DFT results

## LaCoTeO6 in P312
r2SCAN+U shifted to the HSE06 gap results
n(E ⊥ c) at 589 nm: 2.05
refractive index n in the crystallographic c direction at λ = 589 nm: 1.99

## LiCu2SbS4 in I-42m
BLYP results
highest phonon frequency at q = 0 for the cell used in the calculation: 361.7 cm⁻¹
E_mix (ref. Cu3SbS4 and Li3SbS4, both I-42m): 2.592 meV per atom

## tetragonal SrHfO3 in I4/mcm, -1.5% uniaxial strain along [110]
DFT-LDA results
effective mass of electrons: 0.62 m0

## InNbO4 in F-43m
GGA-PBEsol results
static k value: 4.1

## K6ZnO4 in P63mc
r2SCAN shifted to the HSE06 gap results
refractive index in the long-wavelength limit: 1.74
electronic contribution to the dielectric constant: 3.04
refractive index at 589 nm: 1.80
double refraction at long wavelengths: 0.008
optical birefringence at 589 nm: 0.016
reciprocal dispersive power: 14

## antifluorite Mg2Ge in Fm-3m
PBE0 results
Debye temperature (ΘD): 463 K
experimental value: Debye temperature = 488 K (calorimetric, specific heat)

## K4PbNp3O12 in Im-3m
r²SCAN results
remark: has imaginary modes
wavenumber of the most imaginary phonon mode: -42 cm⁻¹
highest phonon frequency ω_max: 787 cm⁻¹

## Bi3Sb in R3m
r2SCAN+rVV10 results
CIE 1976 lightness: 91
a* coordinate in CIELAB color space: -2
yellowness (b*): -1
metric chroma C*ab: 2